{"compound": "face-centered cubic Al (111)/cubic Nb3Ge (111) stack", "method": "r2SCAN+rVV10", "work of separation [J/m²]": 3.29, "shortest distance across [Å]": 2.74, "contact potential [eV]": 0.375}
{"compound": "Sc8CoAl2", "space_group": "Immm", "method": "DFT-r2SCAN", "log moment slope with log volume": 3.07, "hydrostatic bulk modulus [GPa]": 67.1}
{"compound": "orthorhombic Mn2Fe4Ge2C", "space_group": "No. 69", "method": "DFT-r2SCAN", "largest spin moment within a sphere [μB]": 2.78, "best other order less best altermagnet [meV per magnetic atom]": -128}
{"compound": "Ruddlesden-Popper Ba2ZrO4", "system": "H at an interstitial site (H(i))", "method": "DFT-HSE06", "transition level above valence band (+1/-1) [eV]": 3.34, "transition level below conduction band (+1/-1) [eV]": 1.26}
{"compound": "Cs5AlO4", "space_group": "P21/c", "system": "temperature: 300", "method": "Boltzmann equation in PET-MAD, on a structure that the potential relaxed and DFT didn't", "share of the lattice thermal conductivity that is tunnelling between modes at 300 K by the Boltzmann equation in a learned potential [%]": 60.79, "share of the heat-carrying phonons' scattering that is by four-phonon collisions at 300 K by the Boltzmann equation in a learned potential [%]": 14.9, "free path beyond which half of the heat is carried at 300 K by the Boltzmann equation in a learned potential [nm]": 1.1, "lattice thermal conductivity along a at 300 K by the Boltzmann equation in a learned potential [W/(m K)]": 0.30, "lattice thermal conductivity along b at 300 K by the Boltzmann equation in a learned potential [W/(m K)]": 0.42, "lattice thermal conductivity along c at 300 K by the Boltzmann equation in a learned potential [W/(m K)]": 0.34}
{"compound": "monoclinic ordered AgTe0.5S1.5", "space_group": "No. 9", "system": "(010) face, 17.0 Å film", "method": "DFT-r2SCAN", "surface electron affinity [eV]": 3.68}
{"compound": "C10H10K2O8S2", "space_group": "P21/c", "method": "r2SCAN+rVV10", "hole mass (along b) [m_e]": 3.8, "hole mass (along c) [m_e]": 4.6}
{"compound": "orthorhombic Ca3Ga9Ge2", "space_group": "No. 71", "method": "DFT-r2SCAN", "resistivity times mean free path along worst axis [×10⁻¹⁶ Ω m²]": 18.3}
{"compound": "tetragonal GdNiBi2", "space_group": "No. 129", "method": "DFT-PBEsol", "volume [Å³ per atom]": 23.4}
{"compound": "tetragonal Ta5Cr4Fe", "space_group": "No. 123", "method": "DFT-r2SCAN", "computed band gap with spin-orbit coupling [eV]": 0.00}
{"compound": "trigonal Ca3Mn2Cu2As4", "space_group": "No. 164", "method": "r2SCAN shifted to the HSE06 gap", "refractive index at long wavelengths": 3.23, "electronic permittivity": 10.4, "refractive index at 589 nm": 4.00, "birefringence at long wavelengths": 0.135, "birefringence at 589 nm": 0.034, "onset of direct absorption at 1 per μm [eV]": 1.56}
{"compound": "ScOF", "space_group": "Pmmn", "method": "r2SCAN+rVV10", "distance to the next valence band [eV]": 0.23}
{"compound": "monoclinic ordered Ta0.5Nb0.5SiN3", "space_group": "No. 4", "method": "DFT-r2SCAN", "density [g/cm³]": 5.90, "energy above competing phases [meV/atom]": 82, "cohesive energy [eV/atom]": 6.39}
{"compound": "orthorhombic Mg8Pd2In3", "space_group": "No. 65", "method": "DFT-r2SCAN", "absorption of a small sphere in water (400 to 700 nm) [μm²/μm³]": 14, "absorption of a small sphere in water (700 to 1350 nm) [μm²/μm³]": 2.9}
{"compound": "IrMoO6", "space_group": "P21/c", "method": "DFT-r2SCAN", "largest atomic moment [μB]": 0.56, "magnetisation [T]": 0.00, "size of the spin polarisation at Fermi level [%]": 0.00, "lead of parallel spins over the best other order [meV per magnetic atom]": -61}
{"compound": "monoclinic WSi2O6", "space_group": "No. 15", "method": "r2SCAN+U and HSE06", "strongest infrared line [cm-1]": 797, "strongest infrared line's intensity [km/mol]": 1613, "total infrared intensity [km/mol]": 8834, "highest polar longitudinal frequency [cm-1]": 1217}
{"compound": "tetragonal In3NSb2", "space_group": "No. 119", "system": "neutral In vacancy (VIn) (next to 2 N), 30-atom cell", "method": "DFT-r2SCAN", "density of states within about 0.4 eV of the Fermi level [states/eV per atom]": 0.263}
{"compound": "tetragonal CaFeCoB2", "space_group": "No. 119", "method": "DFT-r2SCAN", "elastic constant (C11) [GPa]": 273, "elastic constant (C12) [GPa]": 56.4, "elastic constant (C13) [GPa]": 40.9, "elastic constant (C33) [GPa]": 149, "elastic constant (C44) [GPa]": 42.8, "elastic constant (C66) [GPa]": 92.1}
{"compound": "Ba2ScGeO3", "space_group": "P4/nmm", "method": "r2SCAN+rVV10", "volume [Å³ per atom]": 19.6}
{"compound": "orthorhombic U3Ni4Si4", "space_group": "No. 71", "method": "DFT-r2SCAN", "computed band gap with spin-orbit coupling [eV]": 0.00}
{"compound": "tetragonal ScCu2GeP", "space_group": "No. 107", "method": "PET-OMat-S (machine-learned potential)", "lowest optical phonon at the zone centre (negative if imaginary) [cm⁻¹]": 63.63}
{"compound": "tetragonal Pd2Ag2Zn", "space_group": "No. 139", "method": "DFT-r2SCAN", "interband ε2 (0.5 eV)": 32, "interband ε2 (0.75 eV)": 25, "interband ε2 (1 eV)": 16, "interband ε2 (1.25 eV)": 12, "interband ε2 (1.5 eV)": 12, "interband ε2 (2 eV)": 13}
{"compound": "monoclinic Rb3NaIrO4", "space_group": "No. 15", "method": "DFT-r2SCAN", "energy above hull [meV/atom]": 2, "cohesive energy [eV/atom]": 3.80, "density [g/cm³]": 4.75, "formation energy with spin-orbit coupling [eV/atom]": -1.377}
{"compound": "tetragonal Fe4Ni15Sb", "space_group": "No. 123", "method": "DFT-r2SCAN", "energy of formation [eV per atom]": -0.11}
{"compound": "Sn3WO6", "space_group": "C2/c", "method": "DD-r2SCANH with spin-orbit coupling", "excess of the least direct gap over the band gap by DD-r2SCANH [eV]": 0.00}
{"compound": "Sr2NbN3", "space_group": "C2/c", "system": "+2% biaxial strain in the (001) plane", "measured": "Sr2NbN3 (C2/c): a = 5.986, b = 11.227, c = 12.546 Å (cell quoted from ICSD 51028, on the paper's own axes)", "method": "DFT-HSE06", "lattice constant a [Å]": 6.133, "lattice constant b [Å]": 11.46, "lattice constant c [Å]": 12.40, "density [g/cm³]": 4.732, "mean distance to the nearest neighbour [Å]": 2.148, "shortest distance from Sr to its first shell of neighbours [Å]": 2.589}
{"compound": "rhombohedral ZnIn2PbCl6", "space_group": "No. 146", "method": "DFT-HSE06", "lowest optical phonon at the zone centre (negative if imaginary) [cm⁻¹]": 28.05}
{"compound": "KCaCd2F8", "space_group": "Pmmm", "method": "DFT-r2SCAN", "magnetisation [T]": 0.068}
{"compound": "monoclinic Ti3Mn8Ga", "space_group": "No. 8", "method": "DFT-r2SCAN", "shear modulus [GPa]": 75.4, "Young's modulus [GPa]": 167, "Poisson ratio": 0.11, "density [g/cm³]": 6.42, "hydrostatic bulk modulus [GPa]": 71.3, "universal anisotropy index": 0.10}
{"compound": "orthorhombic Ba4Ti3O10", "space_group": "No. 42", "system": "Ta on the Ti site (TaTi), site 4a at 0 0 0.49, in the growth that favours it most", "method": "r2SCAN with HSE06 band edges", "remark": "further charges may be stable", "formation energy with Fermi level at valence band top (charge +1) [eV]": -3.41}
{"compound": "tetragonal HoAgTe2", "space_group": "No. 113", "method": "DFT-r2SCAN", "remark": "signs depend on the cell's orientation", "second-harmonic coefficient (d14) [pm/V]": -3.12}
{"compound": "tetragonal MnPd4Au3", "space_group": "No. 139", "method": "DFT-r2SCAN", "unscreened plasma energy of free electrons [eV]": 5.34, "lowest plasmon [eV]": 23.92, "plasmonic quality −ε1/ε2 at 633 nm": 0.29, "sunlight absorbed by an opaque piece [%]": 36, "daylight through a 10 nm film [%]": 23, "width of hyperbolic range [eV]": 0.00}